DFT results

monoclinic Ba3Cu2Ga2 (C2/m)
functional: r2SCAN
zz component of the Cu electric-field-gradient tensor in its principal axis system: 5.08 ×10²¹ V/m²
η of the EFG at Cu: 0.15
abs(CQ) for Cu: 27.0 MHz
highest nuclear quadrupole resonance frequency of copper: 13.6 MHz
zz component of the Ga electric-field-gradient tensor in its principal axis system: -4.47 ×10²¹ V/m²
η of the EFG at Ga: 0.28

orthorhombic Ti2Mo2CN (Imm2), -4.5% isotropic strain within the (100) plane
functional: SCAN
electronic DOS in a window of about ±0.2 eV centered on the Fermi energy: 0.672 states/eV per atom

chalcopyrite magnesium silicon arsenide (I-42d)
functional: HSE06
calculated smallest direct band-gap energy Eg,dir: 1.78 eV
experiment: band gap 1.83 eV

hexagonal magnesia (P63/mmc)
functional: r2SCAN shifted to the HSE06 gap
n(0): 1.69
optical permittivity ε_opt: 2.87
real refractive index (589 nm): 1.71
Δn (long-wavelength limit): 0.004
birefringence value (Δn) at λ = 589 nm: 0.004
Vd: 63
experiment: MgO (periclase, Fm-3m): refractive index 1.735 (at 589 nm); MgO (phase not stated): electronic permittivity 2.95 (square of refractive index, labelled sodium D line)

α-lithium orthoborate, Co(Li) center, site multiplicity 4, Wyckoff letter e, coordinates 0.01 0.23 0.48
functional: r2SCAN with HSE06 band edges
(2+/+) thermodynamic transition level below the conduction band edge: 6.55 eV
(+/0) thermodynamic transition level above the valence band edge: 3.74 eV
(+/0) thermodynamic transition level below the conduction band edge: 3.53 eV
(0/−) thermodynamic transition level above the valence band edge: 5.57 eV
(0/−) thermodynamic transition level below the conduction band edge: 1.70 eV

rhombohedral ScAl(BO3)2 (R-3)
functional: r2SCAN
zz component of the O electric-field-gradient tensor in its principal axis system: -6.70 ×10²¹ V/m²
η of the EFG at O: 0.75
abs(CQ) for O: 4.15 MHz
highest nuclear quadrupole resonance frequency of oxygen: 1.14 MHz

hexagonal Sc3IrGa5 (P-62m)
functional: r2SCAN
n(Ga 4p) per atom summed over filled states: 2.4
gallium 4p band centre (filled states only, Fermi level at zero): -3.08 eV

monoclinic K2NaCo2F7 (C2)
functional: r2SCAN+U
ΔE to next VB (same spin): 0.00 eV

monoclinic Y2NiSn (P21/m)
functional: r2SCAN
calculated band gap including spin-orbit coupling: 0.00 eV

trigonal In2Ga2PSb3 (P3m1)
functional: LAK
calculated energy gap: 0.0 eV

CsKCeI5Br (Cm), 1 + 1 superlattice
functional: LAK
remark: doubtful: it includes the strain energy of another functional's geometry
formation energy: -1.8 eV per atom

orthorhombic Y2Co2Ga (Immm)
functional: r2SCAN
n(Ga 4p) per atom summed over filled states: 2.7
gallium 4p band centre (filled states only, Fermi level at zero): -2.52 eV

monoclinic La6SbP2S3 (C2/m)
functional: r2SCAN+rVV10
resistivity × MFP, worst axis: 29.4 ×10⁻¹⁶ Ω m²

cryolite-type sodium hexafluoronickelate(III), Cl(F) center (site 2 of 3), substitution level 1/24
functional: r2SCAN
ΔE_sub: 2.3 eV

cubic TlCeF6 (Fm-3m)
functional: r2SCAN
site-resolved magnetic moment (Tl): 0.19 Bohr magnetons
site-resolved magnetic moment (Ce): 0.29 Bohr magnetons
site-resolved magnetic moment (F): 0.04 Bohr magnetons

Pbca HfO2(001) on I23 Bi12SiO20(100)
functional: r2SCAN+rVV10
work of separation: 1.65 J m-2
closest atomic contact across the interface: 2.00 angstrom